[DFT (PBEsol)] Ga2In3As3Sb2 in Imm2: volume = 28.3 Å³ per atom
[r2SCAN+rVV10] LiPrIn2 in Fm-3m: volume = 25.0 Å³ per atom
[DFT (r2SCAN)] Ba3Al(BO3)3 in R-3: volume = 12.9 Å³ per atom
[hybrid DFT (HSE06)] BaLi2HfSe4 in I-42m: volume = 27.2 Å³ per atom
[rev-vdW-DF2] Ga5As3Te3 in Pc: volume = 26.8 Å³ per atom
[DFT (r2SCAN)] Sc2IrAuGa4 in Amm2: volume = 17.1 Å³ per atom
[DFT (r2SCAN)] Na2PdF4 in P21/c: volume = 13.4 Å³ per atom
[DFT (r2SCAN)] calcium triphosphide in C2/m: volume = 20.3 Å³ per atom
[BEEF-vdW] MoRu3Al2 in Cmmm: volume = 14.1 Å³ per atom
[HISS] Pb2Zn2S3Te in Pm: volume = 26.3 Å³ per atom
[DFT (r2SCAN)] Cs2S2O5 in P1: volume = 23.4 Å³ per atom
[MACE-MPA-0 (machine-learned potential)] Sn2AsSe in R-3m: volume = 25.6 Å³ per atom
[SevenNet-l3i5 (machine-learned potential)] Cd3Hg3TeS3Se2 in Cm: volume = 29.4 Å³ per atom
[DFT (r2SCAN)] Mn2TiSi in Fm-3m: volume = 11.9 Å³ per atom
[PET-OMat-S (machine-learned potential)] MnFeNi2 in Pmmm (remark: not the ground state; doubtful: it relaxed to a cell whose proportions differ from the given one's by over 8%): volume = 11.7 Å³ per atom
[PET-MAD-S 1.6 (machine-learned potential)] ordered Ta0.5Nb2.5S4 in Pm: volume = 19.5 Å³ per atom
[DFT (r2SCAN)] La11Al12O35 in Amm2: volume = 11.2 Å³ per atom
[DFT (r2SCAN)] NaPuF4 in P4/mmm: volume = 14.4 Å³ per atom
[MACE-MPA-0 (machine-learned potential)] Cr3FeAl4 in P4/mmm (remark: not the ground state): volume = 13.5 Å³ per atom
[DFT (r2SCAN)] Bi5Zr2O12 in C2/m: volume = 15.4 Å³ per atom
[r2SCAN+rVV10] LiYCdBr6 in P-31c: volume = 28.6 Å³ per atom
[hybrid DFT (HSE06)] NbCo2Cu in P4/mmm (remark: doubtful: a missing or small moment may come from starting with too little spin, or none): volume = 12.0 Å³ per atom
[MACE-MPA-0 (machine-learned potential)] Sr6InGa2Si3 in C2: volume = 30.3 Å³ per atom
[BEEF-vdW] Ni2Al2Ge in P-3m1: volume = 14.0 Å³ per atom
[optPBE-vdW] ilmenite-type MgGeO3 in R-3: volume = 10.1 Å³ per atom [observed: volume = 9.67 Å³/atom (diffraction)]
[MACE-MPA-0 (machine-learned potential)] FePt4Ni4 in I4/mmm: volume = 13.3 Å³ per atom
[DFT (PBEsol)] CrFe3 in P63/mmc: volume = 10.2 Å³ per atom
[DFT (r2SCAN)] BaSrIn in C2/m: volume = 48.0 Å³ per atom
[r2SCAN+rVV10] Cs3CaNp3S8 in R-3m: volume = 31.0 Å³ per atom
[DFT (r2SCAN)] Fe0.75Mn0.25B4 in Pnnm, statistically disordered mixed crystal: volume = 7.1 Å³ per atom
[DFT (r2SCAN)] RbGe3TaO9 in P-6c2: volume = 15.8 Å³ per atom [observed: volume = 15.51 Å³/atom (diffraction)]
[DFT (PBEsol)] Hg4MgSe4Te in Imm2: volume = 29.7 Å³ per atom